{"formula": "cubic Ta(110)/cubic CdS(110) interface", "xc": "r2SCAN+rVV10", "remark": "this method failed a lab check: work of separation", "ideal work of separation [J/m2]": 2.50}
{"formula": "EuSn3", "sg": "Pm-3m", "case": "151Eu Mössbauer spectrum", "xc": "r2SCAN meta-GGA", "δ_IS (Eu, rel. to EuF3) [mm/s]": -9.2, "Eu quadrupole coupling constant [mm/s]": -0.16}
{"formula": "NaLi2GaSb2", "sg": "Pmc21", "xc": "r2SCAN meta-GGA", "cell volume per atom [Å^3/atom]": 22.8}
{"formula": "InAl4Sb5", "sg": "Imm2", "case": "substitutional O impurity at the Sb site, 2b site (0, 0.5, 0.22)", "xc": "HSE06 hybrid DFT", "(1+/1-) defect level above the top of the valence band [eV]": 0.42, "(1+/1-) defect level below the bottom of the conduction band [eV]": 1.18}
{"formula": "(110) K4CdAsP surface", "sg": "I4mm", "xc": "r2SCAN meta-GGA", "remark": "perhaps lowered by a distortion", "surface energy per unit area [J/m2]": 0.21}
{"formula": "α-silver antimony disulfide", "sg": "C2/c", "case": "p-type carriers", "xc": "HSE06 with spin–orbit coupling", "Seebeck coefficient S at T = 900 K and doping concentration 1e+18 cm⁻³ [μV/K]": 778, "Seebeck coefficient S at T = 900 K and doping concentration 1e+19 cm⁻³ [μV/K]": 579, "Seebeck coefficient S at T = 900 K and doping concentration 1e+20 cm⁻³ [μV/K]": 381, "Seebeck coefficient S at T = 900 K and doping concentration 1e+21 cm⁻³ [μV/K]": 184}
{"formula": "AgSnAsTe3", "sg": "P21/m", "xc": "HSE06 with spin–orbit coupling", "300 K undoped thermopower along the axis of third-highest σ [μV/K]": -451, "600 K undoped thermopower along the axis of third-highest σ [μV/K]": -310, "900 K undoped thermopower along the axis of third-highest σ [μV/K]": -248}
{"formula": "WMo3S8", "sg": "P-6m2", "case": "+1.12% shear strain between [1-100] and [0001]", "xc": "HSE06+D3(BJ)", "lowest zone-center optical phonon frequency (negative if imaginary) [cm-1]": 25.47}
{"formula": "Sc4PdPt5", "sg": "C2/m", "xc": "r2SCAN meta-GGA", "E_f [eV per atom]": -1.18}
{"formula": "CuSnAs2", "sg": "I-42d", "xc": "r2SCAN meta-GGA", "computed SOC-corrected band gap [eV]": 0.00}
{"formula": "(111) L12 MnNi3 surface", "case": "top layer MnNi3, then MnNi3", "xc": "r2SCAN meta-GGA", "surface energy per unit area [J/m2]": 2.19}
{"formula": "K2Sn2O3", "sg": "I213", "xc": "r2SCAN meta-GGA", "largest linear electro-optic coefficient [pm/V]": 0.53, "largest product of the cubed refractive index and the Pockels coefficient [pm/V]": 5.24, "maximum electro-optic figure of merit n³r/ε (ε along the field) [pm/V]": 0.59, "refractive index": 2.141}
{"formula": "MgAlCrO4 spinel", "sg": "Imma", "case": "at a temperature of 300 K", "xc": "r2SCAN+U", "frequency at which the normalised accumulated lattice thermal conductivity for 100 nm crystallites reaches 50% [cm-1]": 150, "frequency at which the normalised accumulated lattice thermal conductivity for 100 nm crystallites reaches 90% [cm-1]": 375}
{"formula": "Sr2AlWO6", "sg": "I4/mmm", "xc": "r2SCAN+U", "energy above hull (E_hull) [meV per atom]": 15, "density ρ [g/cc]": 6.84}
{"formula": "MnMoF6", "sg": "P-1", "xc": "r2SCAN+U", "C24 [GPa]": 14.9, "C25 [GPa]": 0.9, "C26 [GPa]": 0.8, "C34 [GPa]": 0.0, "C35 [GPa]": -1.8, "C36 [GPa]": 2.9}
{"formula": "VMoB3", "sg": "Amm2", "case": "Amm2 ordered phase, 56% dissimilar pairs", "xc": "r2SCAN meta-GGA", "density of states within about 0.4 eV of the Fermi energy [states/eV per atom]": 0.372, "total energy with respect to the C2/m-ordered phase [meV per atom]": -5.887}
{"formula": "ZrRhCu2", "sg": "I4/mmm", "case": "(116) surface", "xc": "r2SCAN+rVV10", "surface energy per unit area [J/m2]": 2.34}
{"formula": "HfZrFeRu", "sg": "F-43m", "xc": "r2SCAN meta-GGA", "elastic shear modulus [GPa]": 76.6, "tensile modulus [GPa]": 200, "Poisson coefficient": 0.31, "density ρ [g/cc]": 10.7, "inverse volume compressibility [GPa]": 171, "universal elastic anisotropy index": 0.23}
{"formula": "(10-1) Ti2Se9 surface", "sg": "P-1", "case": "top layer Se, then Se and Se, from the bulk band edges", "xc": "HSE06 hybrid DFT", "surface electron affinity [eV]": 4.23}
{"formula": "quartz-type BPO4", "sg": "P3121", "xc": "r2SCAN meta-GGA", "B 2p orbital occupancy per atom": 1.1, "boron 2p band centre (filled states only, valence band top at zero) [eV]": -6.84, "P 3p orbital occupancy per atom": 1.1, "phosphorus 3p band centre (filled states only, valence band top at zero) [eV]": -6.07, "O 2p orbital occupancy per atom": 5.0, "oxygen 2p band centre (filled states only, valence band top at zero) [eV]": -3.28}
{"formula": "ScRh/InGaP2(110)", "xc": "r2SCAN meta-GGA", "specific interfacial energy [J/m2]": 0.14}
{"formula": "In2Te2S", "sg": "Imm2", "xc": "GW (G0W0 from r2SCAN)", "computed VBM–CBM gap [eV]": 2.05}
{"formula": "1L-Bi2Se3 supported on Cu(111)", "xc": "r2SCAN+rVV10", "work per unit area to rigidly separate the interface [J/m2]": 1.063, "interlayer distance [angstrom]": 2.239, "contact work function [eV]": 4.970, "change in E_vac after adding the 2D layer [eV]": -0.338}
{"formula": "CsCl-type CoSi", "sg": "Pm-3m", "case": "at 300 K", "xc": "r2SCAN meta-GGA", "remark": "These force constants put the top of the spectrum at 397 cm⁻¹, where frozen waves give 421, so the fit is doubtful; metallic, and in good metals electrons carry most of the heat; the lattice part leaves out scattering by electrons, so may be too high", "phononic part of the thermal conductivity [W/(m·K)]": 11, "lattice thermal conductivity κ_pure of isotopically pure material [W/(m·K)]": 11, "phonon thermal conductivity κ_ph in grains of size 100 nm [W/(m·K)]": 9.4, "lattice thermal diffusivity (D_lat) [mm²/s]": 3.2, "C_V per unit volume [MJ/(m³ K)]": 3.43, "anharmonic linewidth/frequency (heat-capacity-weighted, %)": 1.4, "measured": "CoSi (P213): thermal conductivity = 12.5 W/(m K) (polycrystal, 295 K, less the electrons' part, steady state)"}